crystal; space group; case; theory; remark; volume per atom [Å^3/atom]; measured
trigonal Sn3Pb3Si2; P3m1, No. 156; +1% isotropic strain within the (0001) plane; HSE; -; 33.5; -
CaCuO(AsO4); P212121; -; r²SCAN; -; 12.5; -
Tl2CaCuCl6; P4/mmm; -; r2SCAN+rVV10; -; 26.1; -
orthorhombic TaWMo2Ru2Pt2; Cmmm, No. 65; -; SevenNet-0 (machine-learned potential); -; 15.6; -
FrNa2Bi; Pmmn; -; r2SCAN+rVV10; -; 40.9; -
monoclinic Cs3Rb2US6; C2/m, No. 12; -; r2SCAN+rVV10; -; 34.4; -
Y2NiGe; P21/m; -; r²SCAN; -; 21.7; -
CdHg2Se3; Cmc21; -; Stillinger-Weber (force field); -; 28.0; -
tetragonal Ga4Sn2TeS; I-4, No. 82; -; GGA-PBEsol; -; 27.1; -
triclinic Ag8Hg16In7ZrSe32; P1, No. 1; -; r2SCAN+rVV10; -; 28.3; -
tetragonal ordered Zr0.25Ti0.75Co; P4/mmm, No. 123; -; r²SCAN; -; 14.2; -
orthorhombic Cu2SnS3; Imm2, No. 44; -; SevenNet-l3i5 (machine-learned potential); -; 20.5; Cu2SnS3 (Cc): volume 20.06 Å³/atom (293 K, diffraction)
trigonal La3N2S; P-3m1, No. 164; -; r²SCAN; -; 20.8; -
orthorhombic Sr(NH3)2Te; Fddd, No. 70; -; r2SCAN+rVV10; -; 14.7; -
triclinic C7H8O2Te; P-1, No. 2; uniaxially strained by +0.75% along [010]; r2SCAN+D3(BJ); -; 10.6; -
L21 MnFe2Si; -; uniaxially strained by -1.5% along [001]; HSE; doubtful; 13.4; unstrained MnFe2Si (Fm-3m): volume 10.92 Å³/atom (diffraction)